{"formula": "RbBF4", "sg": "Pnma", "case": "V_Rb[0], in the rubidium-rich limit", "xc": "DFT-r2SCAN", "formation energy before geometry optimization [eV]": 8.54, "variation of the total magnetic moment [Bohr magnetons]": 1}
{"formula": "Y2Rh5AgB2", "sg": "P4/mbm", "xc": "DFT-r2SCAN", "Y 4d partial density of states at the Fermi level per eV per Y atom": 0.30, "Rh 4d partial density of states at the Fermi level per eV per Rh atom": 0.48, "Ag 4d partial density of states at the Fermi level per eV per Ag atom": 0.11, "B 2p partial density of states at the Fermi level per eV per B atom": 0.25}
{"formula": "Nb2Ru3Pt3", "sg": "Pmmm", "xc": "DFT-r2SCAN", "modulus of rigidity [GPa]": 171, "elastic modulus (E) [GPa]": 429}
{"formula": "NaBeAs", "sg": "P6_3/mmc", "case": "holes", "xc": "HSE06 + SOC", "Seebeck coefficient α for a doping density of 1e+18/cm³ at 600 K [μV/K]": 569, "Seebeck coefficient α for a doping density of 1e+19/cm³ at 600 K [μV/K]": 374, "Seebeck coefficient α for a doping density of 1e+20/cm³ at 600 K [μV/K]": 197, "Seebeck coefficient α for a doping density of 1e+21/cm³ at 600 K [μV/K]": 85}
{"formula": "BaCa2MnPHF4", "sg": "R3m", "xc": "DFT-HSE06", "enthalpy of formation [eV per atom]": -2.7}
{"formula": "Ca2NiCu3", "sg": "P6_3/mmc", "xc": "DFT-r2SCAN", "lightness (L*)": 82, "CIELAB a*": 2, "CIELAB b*": 7, "C*": 7}
{"formula": "HfV2F8", "sg": "C2/m", "case": "600 K", "xc": "r2SCAN+U", "percentage ratio of third-order to harmonic forces under classical thermal sampling": 29, "four-phonon share of heat-carrying phonon scattering in per cent": 22, "percentage of lattice thermal conductivity from wave-like tunnelling": 22}
{"formula": "Sc4InSnC2", "sg": "P-6m2", "xc": "DFT-r2SCAN", "volume [Å³ per atom]": 18}
{"formula": "Ta2MnRu", "sg": "Fm-3m", "xc": "DFT-r2SCAN", "enthalpy of formation [eV per atom]": -0.2}
{"formula": "Rb2Ba2US6", "sg": "C2/m", "xc": "DFT-HSE06", "calculated minimum vertical gap between the valence and conduction bands [eV]": 2.40, "calculated Eg^SOC [eV]": 2.17, "calculated lowest direct bandgap including spin-orbit interaction [eV]": 2.19}
{"formula": "Al2HfO5", "sg": "Cmcm", "xc": "DFT-r2SCAN", "average electron effective mass [m_e]": 1.00}
{"formula": "Co7NiP4", "sg": "Pm", "xc": "DFT-r2SCAN", "modulus of rigidity [GPa]": 96.5, "elastic modulus (E) [GPa]": 252, "transverse contraction ratio": 0.30, "density ρ [g/cm3]": 7.75, "incompressibility K [GPa]": 209, "universal elastic anisotropy index": 0.21}
{"formula": "Sr2Si5N8", "sg": "Pmn21", "xc": "DFT-r2SCAN", "Sr phonon band center [1/cm]": 126, "Si phonon band center [1/cm]": 537, "N phonon band center [1/cm]": 619}
{"formula": "B2O3", "sg": "P2_12_12_1", "xc": "r2SCAN shifted to the HSE06 gap", "long-wavelength limit of the optical refractive index n∞": 1.69, "high-frequency relative permittivity": 2.87, "index of refraction n for 589 nm light": 1.70, "long-wavelength Δn": 0.006, "Δn(589 nm)": 0.007, "Abbe's number": 120, "experimental value": "B2O3 (amorphous): refractive index 1.485 (at 589 nm); B2O3 (hexagonal, P3121): size of the birefringence 0.033"}
{"formula": "WAl5", "sg": "P6_322", "xc": "DFT-r2SCAN", "plasma frequency along the a axis [eV]": 4.2, "plasma frequency ωp along c [eV]": 3.7}
{"formula": "YNi2", "sg": "P6/mmm", "xc": "DFT-r2SCAN", "magnetization M [μB/atom]": 0.0}
{"formula": "BiCrSnO6", "sg": "P4_2nm", "xc": "r2SCAN+U and HSE06", "maximum polar-mode LO frequency ωLO [1/cm]": 712}
{"formula": "LaAuPb", "sg": "P6_3/mmc", "xc": "DFT-r2SCAN", "DOS(EF) (with SOC) [per eV per atom]": 0.18}
{"formula": "Ta3W(PO4)6", "sg": "R3", "xc": "r2SCAN+U and HSE06", "frequency ω of the strongest infrared-active mode [1/cm]": 931, "IIR of the strongest band [km/mol]": 11186, "total integrated IR intensity [km/mol]": 46340, "maximum polar-mode LO frequency ωLO [1/cm]": 1282}
{"formula": "Ba2MgAg4Zn3", "sg": "P-4m2", "xc": "DFT-r2SCAN", "bare plasma frequency ωpl [eV]": 4.62, "√⟨v_F²⟩ [×10⁵ m/s]": 6.46, "ρ·λ [×10⁻¹⁶ Ω m²]": 16.4, "minimum unscreened plasma frequency [eV]": 4.24, "Drude plasma energy (maximum over directions) [eV]": 4.80, "ρλ product along the best axis [×10⁻¹⁶ Ω m²]": 15.0}
{"formula": "La2MgIr4Ga3", "sg": "P-4m2", "xc": "DFT-r2SCAN", "electric field gradient (EFG) Vzz at lanthanum nuclei [×10²¹ V/m²]": -2.09, "asymmetry parameter of the electric field gradient at La": 0.27, "size of the La NMR quadrupolar coupling CQ [MHz]": 10.4, "highest pure quadrupole resonance frequency of lanthanum [MHz]": 2.22, "electric field gradient (EFG) Vzz at magnesium nuclei [×10²¹ V/m²]": 0.24, "asymmetry parameter of the electric field gradient at Mg": 0.00}
{"formula": "Ba(OH)Br", "sg": "Pnma", "xc": "r2SCAN shifted to the HSE06 gap", "direct absorption onset at α = 1 μm⁻¹ [eV]": 5.81, "calculated onset energy in excess of the band gap Eg [eV]": 0.07, "direct absorption onset at α = 10 μm⁻¹ [eV]": 6.51, "α at 589 nm (direct transitions only) [per μm]": 0.00, "ideal solar conversion efficiency of a 0.5 micron thick PV cell without phonon-assisted absorption [%]": 0.0}
{"formula": "C14 Laves phase TiFe2", "sg": "P6_3/mmc", "case": "Pd at infinite dilution", "xc": "DFT-r2SCAN", "remark": "it replaces Fe; with a chemical potential of -0.18 eV for the replaced atom", "solution energy relative to the elemental solute [eV]": 0.02}
{"formula": "Ti2CrB6", "sg": "P6/mmm", "xc": "r2SCAN + SOC", "spin-only saturation magnetization μ₀M_s [T]": 0.32}
{"formula": "Li2O", "sg": "Fm-3m", "case": "+2.4% biaxial strain in the (110) plane", "xc": "DFT-PBEsol", "min. optical phonon freq. at Γ (imag. as negative) [1/cm]": 382.4, "mean electronic dielectric constant ε∞": 2.958, "n∞ (orientational average)": 1.720, "experimental value": "unstrained Li2O (Fm-3m): electronic permittivity 2.68 (infrared reflectivity); unstrained Li2O (cubic, Fm-3m): refractive index 1.644 (at 589 nm, 298 K)"}
{"formula": "Ca2AgIn7", "sg": "P-4m2", "xc": "DFT-r2SCAN", "mean atoms-in-molecules (AIM) charge on Ca [e]": 1.42, "mean atoms-in-molecules (AIM) charge on Ag [e]": -0.53, "mean atoms-in-molecules (AIM) charge on In [e]": -0.33}
{"formula": "FePd15Se32", "sg": "P-1", "xc": "DFT-r2SCAN", "remark": "the magnetic order is undecided", "largest atomic magnetic moment [Bohr magnetons]": 2.34, "magnetization [T]": 0.02, "E(lowest non-FM order) − E(FM) [meV per magnetic atom]": 1}
{"formula": "MgHg2(111) surface", "sg": "P4/nmm", "xc": "DFT-r2SCAN", "surface formation energy [J/m²]": 0.3}
{"formula": "As_Si substitutional defect at the Si(001)-SiO2 interface, abrupt-interface model", "case": "impurity sheet density 1.69×10¹⁴ cm⁻²", "xc": "DFT-HSE06", "remark": "an idealized interface; this method failed its lab check", "segregation energy relative to bulk silicon [eV]": -0.01}
{"formula": "YZrZn3", "sg": "Cmcm", "xc": "DFT-r2SCAN", "modulus of rigidity [GPa]": 48.5, "elastic modulus (E) [GPa]": 123, "transverse contraction ratio": 0.27, "density ρ [g/cm3]": 6.43, "incompressibility K [GPa]": 87.5, "universal elastic anisotropy index": 0.43}
{"formula": "CuCrO2", "sg": "Cmcm", "xc": "AM05+U", "max. atomic spin moment ms [Bohr magnetons]": 2.948, "experimental value": "CuCrO2 (R-3m): ordered moment 2.8 μB (single crystal, for Cr, 5 K, neutron diffraction)"}
{"formula": "KYP2O7", "sg": "Cmcm", "xc": "DFT-r2SCAN", "remark": "elastically unstable", "elastic tensor component C11 [GPa]": 138, "elastic tensor component C12 [GPa]": 25.0, "elastic tensor component C13 [GPa]": 48.3, "elastic tensor component C22 [GPa]": 70.1, "elastic tensor component C23 [GPa]": 8.2, "elastic tensor component C33 [GPa]": 69.4}